Q: What does r2SCAN shifted to the HSE06 gap give for Mg2PuOsO8 (space group Cmmm)?
A: The n(0) is 2.56, the clamped-ion dielectric permittivity ε(∞) is 6.55, the refractive index at 589 nm is 2.88, the birefringence in the long-wavelength limit is 0.543, the double refraction for 589 nm light is 0.925 and the photon energy at which the direct absorption coefficient reaches 1 μm⁻¹ is 1.60 eV.

Q: What does r2SCAN give for Sn substituting for Si (6-fold site) in Zr10Si7 (space group P-31m) (1 in 21)?
A: The substitution energy E_sub is 2.0 eV.

Task: estimate the r2SCAN+SOC result for Nb2PdSe2S4 (space group C2/m) (remark: The undoped crystal's own electrons and holes change the coefficient by 10 μV/K or more up to 10²¹ per cm³ at 300 K, up to 10²¹ at 600 K and up to 10²¹ at 900 K, and the second set's often at heavier doping and lower temperature too. Those values, of which some even have their sign reversed, hang on the overlap, and on giving electrons and holes the same relaxation time. r2SCAN can close a real gap).
Answer: 600 K undoped thermopower along the axis of third-highest σ -39 uV/K and 900 K undoped thermopower along the axis of third-highest σ -70 uV/K

Q: What does r2SCAN+rVV10 give for PaOSeI (space group R3m)?
A: The mean Bader basin volume V_Bader of Pa is 17.5 Å³, the mean Bader basin volume V_Bader of O is 10.8 Å³, the mean Bader basin volume V_Bader of Se is 31.1 Å³ and the mean Bader basin volume V_Bader of I is 37.6 Å³.

Task: estimate the r2SCAN result for CaGa2O4 (space group Pna21) (remark: signs depend on the cell's orientation).
Answer: ionic contribution to the electro-optic coefficient r13 1.05 pm/V, ionic contribution to the electro-optic coefficient r23 0.42 pm/V, ionic contribution to the electro-optic coefficient r42 0.39 pm/V, ionic contribution to the electro-optic coefficient r33 0.33 pm/V and ionic contribution to the electro-optic coefficient r51 0.17 pm/V

Task: estimate the r2SCAN result for NaFe4Sb12 (space group P4/mmm).
Answer: volumetric mass density 6.13 g/cc, energy relative to competing phases 198 meV atom⁻¹, cohesive energy (E_coh) 2.81 eV/atom and density of states at the Fermi level 0.46 per eV per atom

Task: estimate the MS0 result for VSSe (space group Cm) (spins ferromagnetic).
Answer: net magnetization 0.3 Bohr magnetons per atom

Task: estimate the r2SCAN+rVV10 result for SnF4 (space group I4/mmm) (at 600 K).
Answer: third-order anharmonic force in classically sampled thermal configurations as a percent of the harmonic force 26, 4ph percentage of the scattering rate of heat-carrying modes 24 and Wigner coherence term as a percentage of total κL 17

Q: What does r2SCAN give for rhombohedral KNbO3 (space group R3m)?
A: The B0 is 125 GPa.
As measured, KNbO3 (Amm2) has a bulk modulus of 142 GPa (high-pressure X-ray diffraction).

Q: What does r2SCAN give for HfPtGa (space group P-62m)?
A: The magnitude of CQ(Ga) is 11.1 MHz and the frequency of the uppermost Ga NQR line is 6.19 MHz.

Q: What does r2SCAN give for Ba2SrSbO6 (space group R-3)?
A: The saturation magnetisation μ_0M_s is 0.071 T and the spin polarization at EF is -100 %.

Q: What does r2SCAN give for Y3RuIn3Sn2 (space group P-62m)?
A: The L* value is 74, the a* (CIELAB colour) is 2, the CIE b* is -8 and the C* is 8.

Q: What does r2SCAN give for Pa6NpN12 (space group R-3)?
A: The atomic volume is 14 Å³ per atom.

Task: estimate the LDA result for InGeS (space group R-3m).
Answer: lowest optical phonon frequency at Γ (imaginary shown as negative) 43.89 cm⁻¹

Q: What does r2SCAN+rVV10 give for RbEuI3 (space group Cmcm)?
A: The formation energy is -1.8 eV/atom.

Task: estimate the r2SCAN result for Ca11Mn2N10 (space group Cm).
Answer: depth of the other spin channel's band edge below the valence band maximum 0.31 eV and E_CBM(opposite spin) − E_CBM 0.59 eV

Q: What does r2SCAN+SOC give for LaSc3S6 (space group P21/m) (remark: The undoped crystal's own electrons and holes change the coefficient by 10 μV/K or more up to 10¹⁸ per cm³ at 900 K, and the second set's often at heavier doping and lower temperature too. Those values hang on the gap, and on giving electrons and holes the same relaxation time. r2SCAN usually makes a gap too narrow. HSE06 gives these bands a gap of 1.45 eV)?
A: The Seebeck coefficient S (undoped, DOS scattering, 600 K) is 233 uV/K and the Seebeck coefficient S (undoped, DOS scattering, 900 K) is 122 uV/K.

Q: What does MACE-MPA-0 (machine-learned potential) give for NiRhF6 (space group P-31c)?
A: The VRH shear modulus G is 34.63 GPa, the Young's modulus E in the Hill approximation is 81.11 GPa, the C11 is 78.01 GPa, the C12 is 16.93 GPa, the C13 is 23.67 GPa and the C33 is 86.66 GPa.

Q: What does r2SCAN+U give for double perovskite Y2CoRuO6?
A: The formation energy is -2.6 eV/atom.

Q: What does r2SCAN+rVV10 give for TaNb2Se4S2 (space group Cm)?
A: The net magnetization is 0.0 Bohr magnetons per atom.

Q: What does HSE06 give for SrLa2O4 (space group Fd-3m)?
A: The BTE-calculated κ_latt in the direction of easiest heat flow at 300 K (DFT-HSE06) is 7.82 W/m-K.

Q: What does r2SCAN+SOC give for PdGeS3 (space group C2/m) (remark: The undoped crystal's own electrons and holes change the coefficient by 10 μV/K or more up to 10¹⁸ per cm³ at 900 K, and the second set's often at heavier doping and lower temperature too. Those values hang on the gap, and on giving electrons and holes the same relaxation time. r2SCAN usually makes a gap too narrow)?
A: The undoped electrical conductivity over relaxation time along the best-conducting direction at 900 K is 0.0043 ×10¹⁸ per Ω m s and the σ2/τ (undoped, 900 K) is 0.0026 ×10¹⁸ per Ω m s.

Task: estimate the r2SCAN+D3(BJ)-ATM result for the (1 0 0) surface plane of Nb4W5 (space group I4/mmm) (9.6 Å film) (remark: doubtful).
Answer: N(E) within ~0.2 eV of EF 0.880 states/eV per atom

Task: estimate the SevenNet-l3i5 (machine-learned potential) result for Sr2CaInN3 (space group P4/mmm).
Answer: C44 32.77 GPa, Poisson's ratio from the Hill-averaged bulk and shear moduli 0.304, speed of sound (longitudinal, polycrystalline) 4.464 km/s, polycrystalline transverse sound velocity 2.369 km/s and elastic Debye temperature θD 292.1 K